DFT results

Q: What does r²SCAN give for rocksalt AmP?
A: The interband ε_2 at 0.5 eV is 20, the interband ε_2 at 0.75 eV is 14, the interband ε_2 at 1 eV is 7.3, the interband ε_2 at 1.25 eV is 6.2, the interband ε_2 at 1.5 eV is 7.6 and the interband ε_2 at 2 eV is 8.3.

Task: estimate the r²SCAN result for hexagonal YIr6Ge3Si (P-6m2).
Answer: cell volume per atom 15.4 Å^3/atom

Q: What does r²SCAN give for ErPtZn (Pnma) (remark: metallic, and in good metals electrons carry most of the heat)?
A: The K/μ is 3.66, the longitudinal speed of sound is 3.60 km s⁻¹, the transverse wave speed c_T is 1.61 km s⁻¹, the average elastic wave velocity v_m is 1.82 km s⁻¹, the θ_D is 203 K and the amorphous limit of the lattice thermal conductivity is 0.54 W/mK.

Task: estimate the HSE result for orthorhombic AgBiGeTe3 (Imm2).
Answer: theoretical band gap with SOC 0.00 eV

Q: What does rev-vdW-DF2 give for an ultrathin sheet of hexagonal GeS (P6_3mc) (layer count 2)?
A: The cleavage energy E_cl is 0.42 J/m2.

Q: What does HSE give for a vacancy on the oxygen sublattice (V_O) in tetragonal LaCuOS (P4/nmm) (remark: further charges may be stable)?
A: The double donor level (+1/+2) above E_v is 1.22 eV, the double donor level (+1/+2) below E_c is 1.67 eV, the donor level (0/+1) above E_v is 2.13 eV and the donor level (0/+1) below E_c is 0.76 eV.

Q: What does r2SCAN+rVV10 give for monoclinic Sr6AsN2Cl3 (C2/m)?
A: The mean Sr Bader volume is 19.5 Å³, the mean As Bader volume is 40.6 Å³, the mean N Bader volume is 23.3 Å³ and the mean Cl Bader volume is 33.4 Å³.

Q: What does r2SCAN+rVV10 give for tetragonal CsIr4Ga2Ge2 (I4/mmm)?
A: The cell volume per atom is 19.4 Å^3/atom.

Task: estimate the r2SCAN+rVV10 result for rhombohedral Ba5La3Te8 (R-3m).
Answer: ħω_p (intraband, unscreened) 3.13 eV, lowest-energy plasmon 11.00 eV, solar absorptance of an opaque sample 72 %, visible light transmission (VLT) through a 10 nm film 90 %, width of the photon-energy range with hyperbolic dispersion 0.00 eV and average interband ε₂ between 800 and 2500 nm 1.5

Task: estimate the r2SCAN+U result for monoclinic Tl2PuCl6 (C2/m).
Answer: Pu magnetic moment 3.86 Bohr magnetons

Task: estimate the HSE result for monoclinic Li2In2SiSe6 (Cc).
Answer: theoretical direct band gap 2.46 eV and theoretical band gap with SOC 2.42 eV
Measurements on Li2In2SiSe6 (Cc) find a band gap of 2.54 eV (powder).

Task: estimate the r²SCAN result for magnetoplumbite-type CaAl12O19 (remark: has imaginary modes; without LO-TO splitting).
Answer: highest phonon wavenumber at q = 0 (without LO–TO splitting) 891 cm⁻¹